At the r²SCAN shifted to the HSE06 gap level, LiAgTc$_{2}$O$_{8}$ in No. 164 shows a threshold energy for direct absorption of 1 per micrometer of 3.65 eV, a calculated E$_{onset}$ − E$_{g}$ of 0.09 eV, a threshold energy for direct absorption of 10 per micrometer of 3.75 eV, a direct absorption coefficient at 589 nm of 0.00 per μm and an ideal solar cell efficiency η (thickness L = 0.5 μm, direct absorption) of 0.8 %.
According to r²SCAN+rVV10, amorphous Si$_{0.95}$Y$_{0.05}$O$_{0.122}$N$_{1.235}$ (remark: a learned potential made the glass) has a density ρ of 3.189 g/cm3, an elastic modulus of 236.889 GPa, a mean number of nearest neighbours around a cation of 4.139, an average bond length of 1.784 Å and a formation energy per atom of -1.258 eV per atom.
At the optB88-vdW level, an isolated sheet of YHBrI in No. 186 (1L) (remark: doubtful) shows a surface ionization potential (IP) of 6.35 eV.
According to DFT (r2SCAN), YIr3 in R-3m has a density ρ of 15.7 g/cm3.
At the r²SCAN with HSE06 band edges level, the Mg$_\text{Ga}$ defect in defect chalcopyrite ZnGa$_{2}$Se$_{4}$ (2c position, (x, y, z) = (0, 0.5, 0.25), growth chemical potentials minimizing the defect's E$_{form}$) (remark: further charges may be stable) shows a formation energy at the VBM for charge state 0 of 1.11 eV and a formation energy at the VBM for charge state -1 of 1.63 eV.
In the lab, PtS2 (P-3m1) at ambient pressure shows a volume of 18.26 Å³/atom (diffraction). At the vdW-DF2 level, PtS$_{2}$ in No. 166 (pressurized to 4 GPa) shows a mean atomic volume of 21.7 Å³ per atom.
At the DFT (r2SCAN) level, Sc6SnP2Se3 in C2/m shows an unscreened plasma energy of the conduction electrons of 3.36 eV, a smallest principal Drude plasma energy ħω_p of 2.67 eV, a lowest-energy plasmon of 17.53 eV, a solar absorptance α$_{s}$ (opaque) of 59 %, a visible transmittance T$_{vis}$ at a film thickness of 10 nm of 43 % and a spectral width of the hyperbolic regime of 0.00 eV.
According to r²SCAN with HSE06 band edges, Ge on As's site in ZnAs2 in P21/c (site 4e at 0.39 0.58 0.72) has an E(0/-1) - E$_{VBM}$ of 0.03 eV and an E$_{CBM}$ - E(0/-1) of 0.88 eV.
According to DFT (r2SCAN), Mn$_{2}$AlPb in No. 107 has a formation energy per atom of 0.39 eV per atom.
At the r²SCAN+rVV10 with HSE06 band edges level, the F$_\text{Te}$ defect in Zn$_{3}$TeSe$_{2}$ in No. 9 (Δμ at the growth limit of lowest defect ΔH$_{f}$) shows a defect formation energy at mid-gap of 1.49 eV.
At the r²SCAN+U level, TlMnF4·H2O in C2/c shows an elastic constant C$_{11}$ of 66.2 GPa, an elastic constant C$_{12}$ of 29.2 GPa, an elastic constant C$_{13}$ of 19.2 GPa, an elastic constant C$_{22}$ of 35.7 GPa, an elastic constant C$_{23}$ of 18.5 GPa and an elastic constant C$_{33}$ of 42.1 GPa.
At the DFT (r2SCAN) level, Rh2InTe in P21/c shows a formation energy per atom of -0.41 eV per atom.
According to PET-OMat-S (machine-learned potential), CaMgS2 in Cmcm has a total-energy difference E − E_R$\bar{3}$m of 55.96 meV/atom.
According to r²SCAN+U, MgFeScO$_{4}$ in No. 74 (T = 600 K) has a median MFP of heat-carrying phonons of 48 nm, a median speed of heat-carrying phonons of 4.5 km s⁻¹ and a median relaxation time τ of the heat carriers of 9.5 ps.
According to r²SCAN+rVV10, a film of rhombohedral MoS$_{2}$(0001) on InPS$_{4}$(100) has a W$_{sep}$ of 0.180 J m-2, a shortest interatomic distance across the interface of 3.34 Å and an interface dipole of 0.0677 eV.
At the DFT (r2SCAN) level, Zn$_{2}$Ga$_{2}$O$_{5}$ in No. 139 shows a magnetization M of 0.00 μ_B/atom.
At the DFT (r2SCAN) level, the (11$\bar{2}$0) facet of Hf$_{5}$NiSb$_{3}$ in No. 193 (spin-restricted) shows a surface formation energy of 1.37 J m-2.
According to DFT (r2SCAN), Sr$_{6}$N$_{3}$H$_{2}$Cl in No. 164 has a mean Sr Bader volume of 19.8 Å³, a mean N Bader volume of 22.0 Å³, a mean H Bader volume of 17.4 Å³ and a mean Cl Bader volume of 31.0 Å³.
According to r²SCAN+rVV10, a film of Ag(100) on LaSF(001) (remark: this method failed a lab check: work of separation) has a W$_{sep}$ of 0.887 J m-2.
At the r²SCAN with spin–orbit coupling level, holes in AgInTeS in Cc (remark: The undoped crystal's own electrons and holes change the coefficient by 10 μV/K or more up to 10¹⁹ per cm³ at 900 K, and the second set's often at heavier doping and lower temperature too. Those values, of which some even have their sign reversed, hang on the gap, and on giving electrons and holes the same relaxation time. r2SCAN usually makes a gap too narrow. HSE06 gives these bands a gap of 1.09 eV) shows a maximum S²σ/τ at 300 K of 7.7 ×10¹⁰ W/(m K² s), a maximum S²σ/τ at 600 K of 23 ×10¹⁰ W/(m K² s) and a maximum S²σ/τ at 900 K of 35 ×10¹⁰ W/(m K² s).
At the DFT (r2SCAN) level, Ni$_{3}$Cu in No. 187 shows an unscreened plasma energy of the conduction electrons of 6.23 eV, a smallest principal Drude plasma energy ħω_p of 5.38 eV, a plasmonic quality factor −ε$_{1}$/ε$_{2}$ at 633 nm of 0.58, a solar absorptance α$_{s}$ (opaque) of 29 %, a visible transmittance T$_{vis}$ at a film thickness of 10 nm of 19 % and a spectral width of the hyperbolic regime of 0.00 eV.
At the r²SCAN+SOC level, scheelite-type BaWO4 in I41/a (at 1.5 GPa) shows a calculated bandgap of 5.20 eV.
At the DFT (r2SCAN) level, BaCr$_{5}$S$_{8}$ in No. 12 shows a main component V$_{zz}$ of the EFG tensor at Ba of 13.1 ×10²¹ V/m², a η$_{Q}$(Ba) of 0.65, a Ba quadrupolar coupling constant C$_{Q}$ (absolute value) of 74.5 MHz and a highest-frequency Ba NQR line of 39.8 MHz.
According to r²SCAN+rVV10, Ag3SnTe3 in R-3 has an unscreened plasma energy of the conduction electrons of 2.22 eV, a smallest principal Drude plasma energy ħω_p of 1.58 eV, a lowest-energy plasmon of 13.46 eV, a solar absorptance α$_{s}$ (opaque) of 57 %, a visible transmittance T$_{vis}$ at a film thickness of 10 nm of 24 % and a spectral width of the hyperbolic regime of 0.00 eV.
According to hybrid DFT (HSE06), ZrTiTa$_{4}$Mo$_{6}$ in No. 12 has a density of states within about 0.4 eV of the Fermi energy of 0.859 states/eV per atom.
Experimentally, WO2 (MoO2 type, monoclinic, P21/c) has a density of 10.82 g/cm³ (X-ray). Experimentally, WO2 (P21/c) has a cohesive energy of 6.63 eV per atom (atomization enthalpy at 298 K, from measured heats, thermochemical cycle). At the r²SCAN+rVV10 level, WO$_{2}$ in No. 194 shows a density ρ of 10.60 g/cm3, a ΔE vs. competing phases of 55 meV/atom and an energy of cohesion of 6.79 eV per atom.
At the DFT (r2SCAN) level, Y8RhZn2 in C2/m shows an average net Bader charge per Y atom of 1.05 e, an average net Bader charge per Rh atom of -3.40 e and an average net Bader charge per Zn atom of -2.50 e.
At the r²SCAN with spin–orbit coupling level, Na$_{2}$TlLaCl$_{6}$ in No. 146 shows a spin splitting of the valence band of 1 meV, a spin splitting Δ$_{CB}$ of 18 meV and a spin-splitting coefficient α$_{CB}$ of 0.11 eV Å.
At the DFT (r2SCAN) level, La$_{3}$MoN$_{5}$ in No. 140 shows an elastic constant C$_{11}$ of 207 GPa, an elastic constant C$_{12}$ of 65.7 GPa, an elastic constant C$_{13}$ of 94.9 GPa, an elastic constant C$_{33}$ of 242 GPa, an elastic constant C$_{44}$ of 75.7 GPa and an elastic constant C$_{66}$ of 51.4 GPa.
According to DFT (r2SCAN), CaMgSi in Pnma (at 300 K) has a 50% thermal conductivity accumulation frequency at 100 nm grain size of 105 1/cm and a 90% thermal conductivity accumulation frequency at 100 nm grain size of 210 1/cm.
At the DFT (r2SCAN) level, CuPS$_{3}$ in No. 12 shows an E_above_hull of 65 meV/atom, an energy of cohesion of 3.47 eV per atom and a density ρ of 2.95 g/cm3.
At the hybrid DFT (HSE06) level, BaTh2S5 in #14 shows a calculated direct band gap of 2.58 eV.